DFT results

Cu$_2$O$_4$Sc in C2/c was studied in r²SCAN, where its ΔH$_f$ equals -1.82 eV atom⁻¹.
demicheleite-(I) (BiSI) in Pnma was studied in r2SCAN+rVV10, corrected for spin-orbit coupling, where its ΔH$_f$ equals -0.40 eV atom⁻¹. When BiSI (Pnma) is measured, the formation enthalpy is -121.2 kJ/mol, or -0.4187 eV/atom (powder, 298 K, EMF with an ionic-liquid electrolyte).
Within r²SCAN, B$_6$Be$_4$O$_{12}$Se in I$\bar{4}$3m is found to have a ΔH$_f$ of -2.60 eV atom⁻¹.
Cu$_2$GeHgSe$_2$Te$_2$ in C2 was studied in r2SCAN+rVV10, where its ΔH$_f$ equals -0.20 eV atom⁻¹.
Within r²SCAN, Hf$_3$N$_4$Na in Cmmm is found to have a ΔH$_f$ of -1.69 eV atom⁻¹.
Au2TiAl in Fm-3m was studied in HSE, where its ΔH$_f$ equals -0.45 eV atom⁻¹.
CoNi$_2$Sb in P4/mmm was studied in HSE, where its ΔH$_f$ equals 0.11 eV atom⁻¹.
Within RPA@r2SCAN, Al$_4$NiSn in P4/mmm is found to have a ΔH$_f$ of -0.18 eV atom⁻¹.
Within r²SCAN, BaCaBiSbO6 in P222 is found to have a ΔH$_f$ of -2.21 eV atom⁻¹.
Within r2SCAN0, Ca$_9$Hg$_{11}$O$_{20}$ in P$\bar{1}$ is found to have a ΔH$_f$ of -1.68 eV atom⁻¹.
Within r²SCAN, Ag$_2$Mo$_3$O$_{10}$ in C2/m is found to have a ΔH$_f$ of -1.60 eV atom⁻¹.
Within r2SCAN+D3(BJ), AuPdSr$_2$Zn$_2$ in Pmc2$_1$ is found to have a ΔH$_f$ of -0.57 eV atom⁻¹.
Al$_3$Ca$_2$Mg in R$\bar{3}$m was studied in HSE, where its ΔH$_f$ equals -0.25 eV atom⁻¹.
Within LAK, AlCu$_2$Ti in F$\bar{4}$3m is found to have a ΔH$_f$ of -0.14 eV atom⁻¹.
BIn$_2$O$_{12}$P$_3$ in P6$_3$/m was studied in r2SCANh, where its ΔH$_f$ equals -2.35 eV atom⁻¹.
NiO$_4$V in C2/c was studied in r²SCAN, where its ΔH$_f$ equals -1.86 eV atom⁻¹.